DFT results

TM run on Sr3SeO6 (R-3, No. 148) finished: volume = 13.9 Å³/atom
r2SCAN run on Ti3Fe4Ge2Si2 (Immm) finished: states at the Fermi level per eV per atom of its element (Ti 3d) = 0.47, states at the Fermi level per eV per atom of its element (Fe 3d) = 0.46, states at the Fermi level per eV per atom of its element (Ge 4s) = 0.004, states at the Fermi level per eV per atom of its element (Ge 4p) = 0.070, states at the Fermi level per eV per atom of its element (Si 3p) = 0.10
r2SCAN+rVV10 with HSE06 band edges run on C15H10CdO6 (P2/c, No. 13), vacant C site (Va_C), Wyckoff position 4g (0.24, 0.37, 0.13), in equilibrium with the host's decomposition products finished: formation energy with Fermi level at valence band top (charge +1) = 0.69 eV, formation energy with Fermi level at valence band top (charge 0) = 0.71 eV
r2SCAN run on AlAu3Ba4 (Pmm2, No. 25) finished: colour CIELAB (L*) = 74, colour CIELAB (a*) = 4, colour CIELAB (b*) = 15, colour CIELAB (C*) = 15
r2SCAN+rVV10 run on barium hexafluoroarsenate (Ba(AsF6)2) (P1, No. 1), (001) surface, top layer F, then F, F and As, from the bulk band edges finished: surface ionization energy = 11.20 eV
PBEsol run on pyrite-type PbO2 (Pa-3), +4.5% uniaxial strain along [001] finished: volume = 13.1 Å³/atom [experimental value: unstrained PbO2 (P42/mnm): volume 13.88 Å³/atom (diffraction)]
r2SCAN+rVV10 run on C4H2F2N2O3 (P2_12_12_1, No. 19) finished: mean Bader basin volume (C) = 4.4 Å³, mean Bader basin volume (H) = 2.5 Å³, mean Bader basin volume (O) = 17.5 Å³, mean Bader basin volume (N) = 13.7 Å³, mean Bader basin volume (F) = 14.6 Å³
r2SCAN run on TiOs2Ge (Fm-3m, No. 225) finished: density = 14.77 g/cm³, energy above competing phases = 3 meV/atom, cohesive energy = 6.63 eV/atom, states at Fermi level = 0.01 per eV per atom
r2SCAN run on Au3Pd2Mg (P-1, No. 2) finished: field gradient Vzz (Mg) = -0.43 ×10²¹ V/m², field gradient's asymmetry (Mg) = 0.25, quadrupole coupling size (Mg) = 2.07 MHz, highest NQR line (Mg) = 0.612 MHz
r2SCAN+rVV10 run on La4Ba2Sb3N2 (I4/mmm, No. 139) finished: elastic constant (C11) = 102 GPa, elastic constant (C12) = 52.1 GPa, elastic constant (C13) = 25.8 GPa, elastic constant (C33) = 87.8 GPa, elastic constant (C44) = 19.5 GPa, elastic constant (C66) = 47.5 GPa
sX-LDA run on 1T-hafnium(IV) selenide (P-3m1, No. 164), uniaxially strained by +2% along [0001] finished: calculated smallest direct gap = 1.779 eV [experimental value: unstrained HfSe2 (1T, P-3m1): smallest direct gap 2.02 eV (reflectivity)]
r2SCAN+rVV10 and HSE06 run on TiMoTe3F (P3m1) finished: largest shear thickness coupling k2 = 2.0 %, largest clamped film e31f = 0.24 C/m², largest harvesting figure = 0.86 GPa
r2SCAN+U+rVV10 run on PuCuKCl6 (P-1, No. 2) finished: magnetic moment = 0.44 μB/atom
r2SCAN+rVV10 run on Rb3SbCl6 (P2_1/c, No. 14) finished: energy above hull = 22 meV/atom, cohesive energy = 3.15 eV/atom, density = 2.96 g/cm³, formation energy with spin-orbit coupling = -1.832 eV/atom
PET-OMat-S (machine-learned potential) run on HfBa2S2Se2 (I4/mmm, No. 139) finished: volume = 29.3 Å³/atom
r2SCAN run on Ir3TaLa2 (R-3m, No. 166) finished: mean interband ε2 from 800 to 2500 nm = 27
HSE06 run on magnesiochromite (magnesium chromite) finished: calculated band gap = 4.74 eV [experimental value: MgCr2O4 (Fd-3m): band gap 3.1 eV (nanostructure)]
r2SCAN with spin–orbit coupling run on PdMg2O4 (Imma, No. 74), electrons in the conduction band (remark: The undoped crystal's own electrons and holes change the coefficient by 10 μV/K or more up to 10¹⁸ per cm³ at 900 K, and the second set's often at heavier doping and lower temperature too. Those values hang on the gap, and on giving electrons and holes the same relaxation time. r2SCAN usually makes a gap too narrow. HSE06 gives these bands a gap of 2.47 eV) finished: Seebeck coefficient at 900 K (doping 1e+18 per cm³) = -574 μV/K, Seebeck coefficient at 900 K (doping 1e+19 per cm³) = -543 μV/K, Seebeck coefficient at 900 K (doping 1e+20 per cm³) = -349 μV/K, Seebeck coefficient at 900 K (doping 1e+21 per cm³) = -168 μV/K
r2SCAN+rVV10 run on TiBa4As4(100) (P-43n, No. 218), top layer 4 Ba (out of Ba4As2), then 2 Ba, 2 As, 4 As and 3 Ti, from the bulk band edges finished: surface electron affinity = 1.42 eV
r2SCAN run on Ir3Ba4O10(110) (P2_1/c, No. 14), top layer Ba, then O, Ba and O finished: work function = 2.53 eV
r2SCAN+U run on IrCrLaO6 (P-31c, No. 163), at T = 600 K finished: lattice thermal conductivity = 2.4 W/(m K), isotopically pure lattice thermal conductivity = 2.4 W/(m K), lattice thermal conductivity in 100 nm grains = 2.1 W/(m K), lattice thermal diffusivity = 0.80 mm²/s, isochoric heat capacity = 2.93 MJ/(m³ K), heat capacity weighted anharmonic linewidth percent of frequency = 3.0
GLLB-SC run on SnTiZrS6 (R3, No. 146), (0001) biaxial strain, ε∥ = +2%, ε⊥ = 0 finished: calculated smallest direct gap = 1.629 eV
r2SCAN+rVV10 run on K2PbUS4 (P2/m) finished: sizes of spin moments (with spin-orbit coupling, U) = 1.81 μB
r2SCAN, calibrated run on LuIrSn (P-62m), element: Sn finished: isomer shift of ¹¹⁹Sn = 1.57 mm/s
PBEsol run on ZrMnCu2O4 (Amm2, No. 38) finished: calculated band gap = 0.00 eV
r2SCAN run on sodium tetrahydroaluminate (NaAlH4) (I4_1/a, No. 88), at T = 300 K finished: lattice thermal conductivity (a) = 3.1 W/(m K), lattice thermal conductivity (b) = 3.1 W/(m K), lattice thermal conductivity (c) = 2.4 W/(m K)
r2SCAN run on Pd12In3Ga (P4/mmm) finished: plasma frequency = 4.58 eV, rms Fermi velocity = 4.21 ×10⁵ m/s, resistivity times mean free path = 11.9 ×10⁻¹⁶ Ω m², lowest plasma frequency = 4.11 eV, highest plasma frequency = 4.80 eV, resistivity times mean free path along best axis = 10.8 ×10⁻¹⁶ Ω m²
r2SCAN+rVV10 run on CuSrSbSe3 (P2_1/m, No. 11) finished: rms displacement at 298 K (Sb, a) = 0.128 Å, rms displacement at 298 K (Sb, b) = 0.114 Å, rms displacement at 298 K (Sb, c) = 0.140 Å, rms displacement at 298 K (Se, a) = 0.112 Å, rms displacement at 298 K (Se, b) = 0.099 Å, rms displacement at 298 K (Se, c) = 0.124 Å
r2SCAN+rVV10 run on BSiSbN4 (R3, No. 146) finished: calculated smallest direct gap = 3.319 eV
r2SCAN with spin–orbit coupling run on Sr5Ge3 (I4/mcm) (remark: The undoped crystal's own electrons and holes change the coefficient by 10 μV/K or more up to 10²¹ per cm³ at 300 K, up to 10²¹ at 600 K and up to 10²¹ at 900 K, and the second set's often at heavier doping and lower temperature too. Those values, of which some even have their sign reversed, hang on the overlap, and on giving electrons and holes the same relaxation time. r2SCAN can close a real gap. HSE06 gives these bands no gap) finished: undoped conductivity over relaxation time (300 K) = 27 ×10¹⁸ per Ω m s, undoped conductivity over relaxation time (600 K) = 29 ×10¹⁸ per Ω m s, undoped conductivity over relaxation time (900 K) = 32 ×10¹⁸ per Ω m s
r2SCAN with spin–orbit coupling run on Ba4SbPO (I4mm, No. 107) (remark: The undoped crystal's own electrons and holes change the coefficient by 10 μV/K or more up to 10¹⁸ per cm³ at 900 K, and the second set's often at heavier doping and lower temperature too. Those values hang on the gap, and on giving electrons and holes the same relaxation time. r2SCAN usually makes a gap too narrow. HSE06 gives these bands a gap of 1.07 eV) finished: undoped Seebeck coefficient (a, 600 K) = -154 μV/K, undoped Seebeck coefficient (a, 900 K) = -161 μV/K, undoped Seebeck coefficient (c, 600 K) = -188 μV/K, undoped Seebeck coefficient (c, 900 K) = -139 μV/K
r2SCAN run on PdLaO3 (R-3c, No. 167) finished: quadrupole coupling size (O) = 8.28 MHz, highest NQR line (O) = 2.48 MHz